Within DFT (PBEsol), rubidium dichloroiodide [R3̄m] is found to have a lowest optical phonon frequency at Γ (imaginary shown as negative) of 28.12 1/cm, a ⟨ε∞⟩ of 3.483, an orientationally averaged refractive index in the long-wavelength limit of 1.866 and a birefringence (ne − no) of 0.496.
Within r2SCAN+U, Na6Ni3Sn7O20 [P-1] (remark: the magnetic order is undecided) is found to have a largest local moment of 1.69 Bohr magnetons, a magnetization of 0.05 T and an energy change from FM to the most stable non-FM ordering of -1 meV per magnetic atom.
Ca2MnO3 [Pmmn] was studied in PBEsol+DMFT at 600 K, where its magnetic-ion share of the DMFT DOS at the gap edge where that share is smaller (0 if gapless or if a wide band sets the gap) equals 11 % and its mean persistent Mn moment (DMFT) equals 4.9 Bohr magnetons.
ordered Sn₀.₂₅Si₀.₂₅Ge₀.₅ [P4̄m2] was studied in DFT (PBEsol), where its G_VRH equals 40.12 GPa, its VRH Young's modulus equals 99.55 GPa, its C11 equals 122.1 GPa, its C12 equals 25.96 GPa, its C13 equals 43.87 GPa and its C33 equals 104.1 GPa.
Within r2SCAN meta-GGA, Fe₁₅Ni [R3̄m] is found to have a density ρ of 7.99 g/cc, a formation energy with respect to competing phases of 11 meV/atom, an atomisation energy per atom of 4.68 eV atom⁻¹ and a D(EF) of 0.68 per eV per atom.
Na₄FeO₅ [P4/n] was studied in r2SCAN+U, where its average volume per atom equals 12.1 Å^3/atom.
Within r2SCAN meta-GGA, CuScSeS [C2/m] (remark: without LO-TO splitting) is found to have a highest optical phonon frequency at Γ of 312 1/cm.
Within PBEsol with the coupling to phonons, SrRuB [P4/nmm] is found to have a Sommerfeld coefficient of 5.55 mJ/(mol K²).
Hg5O [R-3m] was studied in r2SCAN+rVV10, where its net magnetic moment μ equals 0.00 Bohr magnetons per atom.
lanthanum sesquicarbide [I4̄3d] was studied in DFT (PBE), where its calculated energy gap equals 0.00 eV. In experiments on it, the band gap is 0 eV (a metal, no gap).
La₂Co₂As [R3̄m] was studied in DFT (PBE), where its heat of formation equals -0.58 eV atom⁻¹.
Ho₃MgC [Pm3̄m] was studied in r2SCAN meta-GGA, where its average volume per atom equals 24.1 Å^3/atom.
aluminum antimonide (biaxially strained by -1.5% in the (110) plane) was studied in DFT (PBE), where its strain energy equals 4.509 meV/atom and its mean in-plane normal stress in the tension-positive convention equals -1.593 GPa.
Within PET-OMAD-S (machine-learned potential), TaWCN [P3m1] is found to have a G_VRH of 23.72 GPa, a VRH Young's modulus of 69.05 GPa, a C11 of 283.3 GPa, a C12 of 209.6 GPa, a C13 of 261.4 GPa and a C33 of 418.9 GPa.
A freestanding sheet of 1T-hafnium diselenide (1 monolayer) was studied in PET-OMat-S+D3(BJ) (machine-learned potential), where its cleavage energy equals 0.42 J/m^2.
LiLuCl₄ [P2/c] was studied in HSE06 hybrid DFT, where its calculated min. direct gap equals 6.37 eV.